Calculated properties

Within PET-OMAD-S (machine-learned potential), TaWCr2 (Fm-3m) is found to have a min. optical phonon freq. at Γ (imag. as negative) of 170.8 cm-1, an average linear thermal expansion coefficient at 300 K of 6.286 10⁻⁶/K, an average Grüneisen parameter at 300 K of 1.683, an isobaric heat capacity C_p at T = 300 K of 92.32 J/(mol K) and a third-law entropy at 298.15 K of 113.44 J/(mol K).

BaBeSi (Pnma) was studied in DFT (PBEsol), where its min. optical phonon freq. at Γ (imag. as negative) equals 50.94 cm-1, its average linear thermal expansion coefficient at 300 K equals 11.79 10⁻⁶/K, its average Grüneisen parameter at 300 K equals 0.962, its isobaric heat capacity C_p at T = 300 K equals 66.27 J/(mol K) and its third-law entropy at 298.15 K equals 94.62 J/(mol K).

GaSiP (R3m) was studied in DFT (PBEsol), where its min. optical phonon freq. at Γ (imag. as negative) equals 70.37 cm-1, its average linear thermal expansion coefficient at 300 K equals 4.460 10⁻⁶/K, its basal-plane linear expansion coefficient α_⊥ at 300 K equals 4.441 10⁻⁶/K, its linear thermal expansion coefficient parallel to the c axis at 300 K equals 4.500 10⁻⁶/K, its average Grüneisen parameter at 300 K equals 0.658 and its isobaric heat capacity C_p at T = 300 K equals 63.78 J/(mol K).

GeSi3O8 (C2/m) was studied in PET-OMAD-S (machine-learned potential), where its min. optical phonon freq. at Γ (imag. as negative) equals 192.7 cm-1, its average linear thermal expansion coefficient at 300 K equals 4.643 10⁻⁶/K, its average Grüneisen parameter at 300 K equals 1.207, its isobaric heat capacity C_p at T = 300 K equals 181.0 J/(mol K) and its third-law entropy at 298.15 K equals 116.38 J/(mol K).

Within PET-OMAD-S (machine-learned potential), monoclinic WP2 is found to have a min. optical phonon freq. at Γ (imag. as negative) of 137.4 cm-1, an average linear thermal expansion coefficient at 300 K of 4.707 10⁻⁶/K, an average Grüneisen parameter at 300 K of 1.054, an isobaric heat capacity C_p at T = 300 K of 64.62 J/(mol K) and a third-law entropy at 298.15 K of 68.49 J/(mol K).

Within PET-OMAD-S (machine-learned potential), Ba2P (Fm-3m) is found to have a min. optical phonon freq. at Γ (imag. as negative) of 92.27 cm-1, an average linear thermal expansion coefficient at 300 K of 22.64 10⁻⁶/K, an average Grüneisen parameter at 300 K of 2.150, an isobaric heat capacity C_p at T = 300 K of 76.02 J/(mol K) and a third-law entropy at 298.15 K of 139.74 J/(mol K).

Within r2SCAN meta-GGA, MgAgIn (F-43m) is found to have a min. optical phonon freq. at Γ (imag. as negative) of 132.4 cm-1, an average linear thermal expansion coefficient at 300 K of 17.16 10⁻⁶/K, an average Grüneisen parameter at 300 K of 1.703, an isobaric heat capacity C_p at T = 300 K of 74.91 J/(mol K) and a third-law entropy at 298.15 K of 121.71 J/(mol K).

Within r2SCAN meta-GGA, BSi2Sb (I-42d) is found to have a min. optical phonon freq. at Γ (imag. as negative) of 116.5 cm-1, an average linear thermal expansion coefficient at 300 K of 3.997 10⁻⁶/K, an average Grüneisen parameter at 300 K of 0.673, an isobaric heat capacity C_p at T = 300 K of 77.80 J/(mol K) and a third-law entropy at 298.15 K of 80.72 J/(mol K).

SrAl2C2 (P-3m1) was studied in PET-OMAD-S (machine-learned potential), where its min. optical phonon freq. at Γ (imag. as negative) equals 142.3 cm-1, its average linear thermal expansion coefficient at 300 K equals 7.232 10⁻⁶/K, its basal-plane linear expansion coefficient α_⊥ at 300 K equals 5.286 10⁻⁶/K, its linear thermal expansion coefficient parallel to the c axis at 300 K equals 11.12 10⁻⁶/K, its average Grüneisen parameter at 300 K equals 1.101 and its isobaric heat capacity C_p at T = 300 K equals 95.75 J/(mol K).

Within DFT (PBEsol), Sc6Ga2N (Fm-3m) is found to have a min. optical phonon freq. at Γ (imag. as negative) of 84.41 cm-1, an average linear thermal expansion coefficient at 300 K of 11.05 10⁻⁶/K, an average Grüneisen parameter at 300 K of 1.353, an isobaric heat capacity C_p at T = 300 K of 210.33 J/(mol K) and a third-law entropy at 298.15 K of 264.42 J/(mol K).

Within PET-OMAD-S (machine-learned potential), beta-PbF2 is found to have a min. optical phonon freq. at Γ (imag. as negative) of 104.9 cm-1, an average linear thermal expansion coefficient at 300 K of 34.88 10⁻⁶/K, an average Grüneisen parameter at 300 K of 3.152, an isobaric heat capacity C_p at T = 300 K of 78.24 J/(mol K) and a third-law entropy at 298.15 K of 114.69 J/(mol K). When PbF2 (Fm-3m) is measured, the linear thermal expansion coefficient is 25.4 10⁻⁶/K (295 K, X-ray diffraction), the Grüneisen parameter is 0.8 (fluorite, low-temperature limit), the heat capacity is 74.27 J/(mol K) (beta, 298.15 K) and the standard entropy is 114.43 J/(mol K) (beta).

Within DFT (PBEsol), antifluorite Mg2Ge (Fm-3m) is found to have a min. optical phonon freq. at Γ (imag. as negative) of 217.2 cm-1, an average linear thermal expansion coefficient at 300 K of 15.39 10⁻⁶/K, an average Grüneisen parameter at 300 K of 1.374, an isobaric heat capacity C_p at T = 300 K of 70.65 J/(mol K) and a third-law entropy at 298.15 K of 88.83 J/(mol K). In experiments on Mg2Ge (Fm-3m), the linear thermal expansion coefficient is 15 10⁻⁶/K (300 K, quoted from Chung et al.), the Grüneisen parameter is 1.38 (high-temperature value, thermal expansion), the heat capacity is 16.62 cal/(mol K) (298 K) and the standard entropy is 20.67 cal/(mol K) (298 K).

Within DFT (PBEsol), GaAlO3 (R3c) is found to have a min. optical phonon freq. at Γ (imag. as negative) of 189.1 cm-1, an average linear thermal expansion coefficient at 300 K of 6.144 10⁻⁶/K, an average Grüneisen parameter at 300 K of 1.324, an isobaric heat capacity C_p at T = 300 K of 88.10 J/(mol K) and a third-law entropy at 298.15 K of 68.00 J/(mol K).

Within DFT (PBEsol), MgLu3O (Pm-3m) is found to have a min. optical phonon freq. at Γ (imag. as negative) of 98.74 cm-1, an average linear thermal expansion coefficient at 300 K of 12.28 10⁻⁶/K, an average Grüneisen parameter at 300 K of 1.552, an isobaric heat capacity C_p at T = 300 K of 120.10 J/(mol K) and a third-law entropy at 298.15 K of 179.40 J/(mol K).

Within r2SCAN meta-GGA, HgSiN2 (I-42d) is found to have a min. optical phonon freq. at Γ (imag. as negative) of 80.05 cm-1, an average linear thermal expansion coefficient at 300 K of 5.207 10⁻⁶/K, an average Grüneisen parameter at 300 K of 1.274, an isobaric heat capacity C_p at T = 300 K of 68.48 J/(mol K) and a third-law entropy at 298.15 K of 79.48 J/(mol K).

Within r2SCAN meta-GGA, In4AlSb5 (I-4m2) is found to have a min. optical phonon freq. at Γ (imag. as negative) of 36.31 cm-1, an average linear thermal expansion coefficient at 300 K of 4.796 10⁻⁶/K, an average Grüneisen parameter at 300 K of 0.566, an isobaric heat capacity C_p at T = 300 K of 239.6 J/(mol K) and a third-law entropy at 298.15 K of 420.8 J/(mol K).

Within r2SCAN meta-GGA, BeSiSb2 (I-42d) is found to have a min. optical phonon freq. at Γ (imag. as negative) of 84.39 cm-1, an average linear thermal expansion coefficient at 300 K of 5.333 10⁻⁶/K, an average Grüneisen parameter at 300 K of 0.697, an isobaric heat capacity C_p at T = 300 K of 85.44 J/(mol K) and a third-law entropy at 298.15 K of 111.80 J/(mol K).

Within r2SCAN meta-GGA, marcasite FeTe2 (Pnnm) (at 1.5 GPa) is found to have a min. optical phonon freq. at Γ (imag. as negative) of 117.5 cm-1, an average linear thermal expansion coefficient at 300 K of 8.835 10⁻⁶/K, an average Grüneisen parameter at 300 K of 1.499, an isobaric heat capacity C_p at T = 300 K of 70.77 J/(mol K) and a third-law entropy at 298.15 K of 92.85 J/(mol K). In experiments on FeTe2 (Pnnm) at ambient pressure, the heat capacity is 73.89 J/(mol K) (302.2 K) and the standard entropy is 100.3 J/(mol K) (298 K).

MgCd2S2Se (Imm2) was studied in DFT (PBEsol), where its min. optical phonon freq. at Γ (imag. as negative) equals 46.81 cm-1, its average linear thermal expansion coefficient at 300 K equals 3.045 10⁻⁶/K, its average Grüneisen parameter at 300 K equals 0.341, its isobaric heat capacity C_p at T = 300 K equals 138.66 J/(mol K) and its third-law entropy at 298.15 K equals 213.12 J/(mol K).

VRhSn (F-43m) was studied in PET-OMAD-S (machine-learned potential), where its min. optical phonon freq. at Γ (imag. as negative) equals 209.1 cm-1, its average linear thermal expansion coefficient at 300 K equals 7.957 10⁻⁶/K, its average Grüneisen parameter at 300 K equals 1.751, its isobaric heat capacity C_p at T = 300 K equals 70.47 J/(mol K) and its third-law entropy at 298.15 K equals 93.30 J/(mol K).

Within r2SCAN meta-GGA, CdGePAs (I212121) is found to have a min. optical phonon freq. at Γ (imag. as negative) of 54.10 cm-1, an average linear thermal expansion coefficient at 300 K of 5.749 10⁻⁶/K, an average Grüneisen parameter at 300 K of 0.731, an isobaric heat capacity C_p at T = 300 K of 92.00 J/(mol K) and a third-law entropy at 298.15 K of 133.52 J/(mol K).

Hf3ZrC (Pm-3m) was studied in DFT (PBEsol), where its min. optical phonon freq. at Γ (imag. as negative) equals 88.42 cm-1, its average linear thermal expansion coefficient at 300 K equals 5.201 10⁻⁶/K, its average Grüneisen parameter at 300 K equals 1.101, its isobaric heat capacity C_p at T = 300 K equals 117.05 J/(mol K) and its third-law entropy at 298.15 K equals 180.60 J/(mol K).

NiP2 (P2_1/c) was studied in r2SCAN meta-GGA, where its min. optical phonon freq. at Γ (imag. as negative) equals 146.0 cm-1, its average linear thermal expansion coefficient at 300 K equals 8.453 10⁻⁶/K, its average Grüneisen parameter at 300 K equals 1.307, its isobaric heat capacity C_p at T = 300 K equals 63.57 J/(mol K) and its third-law entropy at 298.15 K equals 64.11 J/(mol K). Experimentally, NiP2 (C2/c) has a standard entropy of 73.3 J/(mol K) (298 K). Experimentally, NiP2 (cubic pyrite type, Pa-3) has a heat capacity of 66.96 J/(mol K) (ceramic, 303.64 K, calorimetry with 4He cooling).

Within PET-OMAD-S (machine-learned potential), Pt5Al3 (Cmmm) is found to have a min. optical phonon freq. at Γ (imag. as negative) of 44.72 cm-1, an average linear thermal expansion coefficient at 300 K of 11.22 10⁻⁶/K, an average Grüneisen parameter at 300 K of 2.618, an isobaric heat capacity C_p at T = 300 K of 191.28 J/(mol K) and a third-law entropy at 298.15 K of 279.60 J/(mol K).